* tetragonal MgTi₄Rh₅ [P4/mmm]: r²SCAN average interband contribution to Im(ε) in the 800–2500 nm range 34
* interface of Ge with Si₀.₆₂₅Ge₀.₂₅Sn₀.₁₂₅ (substrate: Ge(001)): HSE06 with spin–orbit coupling valence band step from Si₀.₆₂₅Ge₀.₂₅Sn₀.₁₂₅ to Ge 0.291 eV, calculated energy gap of Ge 0.716 eV, calculated energy gap of Si₀.₆₂₅Ge₀.₂₅Sn₀.₁₂₅ 0.744 eV
* I4/mcm W₂B(001) grown on P6₃/mmc MoSe₂(0001): r²SCAN+rVV10 (remark: this method failed a lab check: work of separation) separation work 1.63 J/m2
* monoclinic LiTlZnBr₄ [P2₁/m]: r²SCAN+rVV10 hole effective mass along the b axis 1.2 m_0, effective hole mass 19° away from the [10−1] direction 2.2 m_0, [101] hole mass 4.4 m_0
* orthorhombic AuGeTe [Pca2₁]: r²SCAN maximum ρλ over the transport axes 21.7 ×10⁻¹⁶ Ω m²
* alpha-Ca(BH4)2 [Fddd], (011) surface, ending in H over B, 3 H and Ca: r²SCAN surface energy γ 0.20 J/m2
* cubic GeS₂ (germanium disulfide) [Fd-3m], (221) face: r²SCAN surface energy γ 0.21 J/m2
* tetragonal MnTe (manganese telluride) [I4/m]: r²SCAN calculated density 5.611 g/cc, mean NN distance 2.823 Å, length of lattice vector a 10.33 Å, c-axis lattice parameter 4.054 Å, average of the 7 shortest interatomic distances from the Mn site 2.898 Å [experimental value: MnTe (hexagonal, P63/mmc): density 6 g/cm³ (298 K)]
* Zn4SiS6 [Cc]: r²SCAN C44 33.8 GPa, C55 33.7 GPa, C66 35.1 GPa, C15 1.4 GPa, C25 -3.0 GPa, C35 4.5 GPa
* Ta14NbIr [Cmmm]: r²SCAN R(450 nm) 50 %, R(550 nm) 53 %, R(633 nm) 55 %, R(650 nm) 56 %
* monoclinic Ga₅P₃Se₃ [Cc]: r²SCAN+rVV10 average volume per atom 22.1 A^3/atom
* orthorhombic MgHgGe [Pnma], (113) face: r²SCAN+rVV10 (remark: perhaps lowered by a distortion) surface energy γ 0.56 J/m2
* trigonal Ba₃Nb₂SnO₉ [P-3m1], (10-10) plane strained biaxially by -2%: PBEsol+DMFT calculated energy band gap 0.00 eV
* VTi3C4 [Cmmm]: PET-OMat-S (machine-learned potential) (remark: without LO-TO splitting) maximum zone-center phonon frequency (no LO-TO splitting) 732 1/cm
* rhombohedral Ni₂ScSbO₆ [R3]: r²SCAN+U shifted to the HSE06 gap direct absorption edge (α = 1 μm⁻¹) 4.84 eV, calculated absorption onset relative to the band gap 0.38 eV, direct absorption edge (α = 10 μm⁻¹) 5.16 eV, direct-transition absorption coefficient α(589 nm) 0.00 per μm, ideal solar cell efficiency for a 0.5 μm thick absorber with direct absorption only 0.0 %
* rhombohedral TiSnPtS₆ [R3], (0001) plane strained biaxially by -2.4%: r²SCAN+D3(BJ) lowest optical-branch frequency at the BZ center (negative for an imaginary mode) -82.35 1/cm
* monoclinic Ba₂BiTaO₆: BLYP calculated energy band gap 2.54 eV [experimental value: Ba2BiTaO6 (R-3): band gap 3.2 eV (film, 40 nm, optical absorption)]
* vanadomalayaite (CaVSiO₅): r²SCAN+U energy above the hull (EAH) 0.0 meV/atom, calculated density 3.68 g/cc
* hexagonal WNiP₂ [P6₃/mmc], conduction-band electrons: r²SCAN with spin–orbit coupling (remark: The undoped crystal's own electrons and holes change the coefficient by 10 μV/K or more up to 10²¹ per cm³ at 300 K, up to 10²¹ at 600 K and up to 10²¹ at 900 K, and the second set's often at heavier doping and lower temperature too. Those values hang on the overlap, and on giving electrons and holes the same relaxation time. r2SCAN can close a real gap. HSE06 gives these bands no gap) S at carrier concentration 1e+18 cm⁻³ and T = 300 K -2 μV/K, S at carrier concentration 1e+19 cm⁻³ and T = 300 K -2 μV/K
* monoclinic BaBiO(AsO₄) [C2/m]: r²SCAN (remark: elastically unstable) calculated density 6.54 g/cc
* β-calcium metasilicate [P-1]: r²SCAN highest lattice vibrational frequency 1135 1/cm, maximum longitudinal phonon frequency at the Gamma point 1135 1/cm, phonon band center 458 1/cm, θ_D (from mean phonon frequency) 879 K, width of the widest forbidden frequency range between phonon bands 151 1/cm, zero-point vibrational energy (ZPVE) 85.2 meV/atom [experimental value: Debye temperature 594 K (wollastonite, from elastic constants)]
* Ti6OS2 [C2/m]: r²SCAN 3d orbital population per Ti atom (occupied states) 3.0, Ti 3d-band center vs. E_F (occupied states) -1.85 eV, 2p orbital population per O atom (occupied states) 4.9, O 2p-band center vs. E_F (occupied states) -7.61 eV, 3p orbital population per S atom (occupied states) 4.5, S 3p-band center vs. E_F (occupied states) -6.46 eV
* cubic V₃Zn₂N [P4₁32]: r²SCAN first moment of the normalized vanadium partial phonon density of states 261 1/cm, first moment of the normalized zinc partial phonon density of states 200 1/cm, first moment of the normalized nitrogen partial phonon density of states 555 1/cm
* full-Heusler Fe₂TiSi: r²SCAN modulus of rigidity 171 GPa, Young's modulus 419 GPa, Poisson's ratio ν 0.22, calculated density 6.93 g/cc, bulk modulus (K) 251 GPa, Ranganathan–Ostoja-Starzewski anisotropy index 0.01
* monoclinic Ca₂YSbO₆ [Pc]: r²SCAN highest lattice vibrational frequency 714 1/cm, maximum longitudinal phonon frequency at the Gamma point 714 1/cm, phonon band center 339 1/cm, θ_D (from mean phonon frequency) 650 K, width of the widest forbidden frequency range between phonon bands 11 1/cm, zero-point vibrational energy (ZPVE) 63.0 meV/atom
* Mn2TiGa [Fm-3m]: r²SCAN with spin–orbit coupling m_L(Mn) with spins along the a direction 0.005 μ_B, m_L(Ti) with spins along the a direction -0.014 μ_B
* Na3U2HfN6 [C2/m]: r²SCAN Hf-site V_zz 23.4 ×10²¹ V/m², Hf quadrupolar asymmetry parameter η_Q 0.00, Hf quadrupolar coupling magnitude 1910 MHz, highest nuclear quadrupole resonance frequency of hafnium 409 MHz
* rhombohedral LaYO₃ (lanthanum yttrium oxide) [R-3], (11-20) plane strained biaxially by +0.75%: HSE06 c-axis lattice parameter 15.66 Å, calculated density 5.690 g/cc, mean NN distance 2.279 Å, d_min(Y–first shell) 2.255 Å, maximum first-shell bond length around yttrium 2.341 Å, out-of-plane strain normal to (11-20) -0.681 %
* monoclinic Pd₄Zn₅Al [C2/m]: r²SCAN maximum ρλ over the transport axes 13.7 ×10⁻¹⁶ Ω m²
* BaTe3 [P-421m]: r²SCAN+rVV10 minimum anti-site pair energy 2.49 eV
* zinc-blende GeSi [F-43m], Ni on Si's site: r²SCAN with HSE06 band edges (remark: further charges may be stable) ZPL for capture of a valence-band hole (initial charge state -1) 0.59 eV, reorganization energy for hole capture by the q = -1 defect 0.13 eV, mean energy of the phonons coupled to hole capture by a centre of charge -1 28 meV, Huang–Rhys factor (lower bound) for hole capture in the -1 charge state 4.8, ΔE_b (classical, nonradiative hole capture, q = -1) 0.40 eV, PL band maximum ħω_max for radiative capture of a VBM hole in charge state -1 0.46 eV
* Al5P3Se3 [Pmm2]: r²SCAN nearest-neighbour bond length d(Al–Se) 2.32 Å, nearest-neighbour bond length d(Al–P) 2.36 Å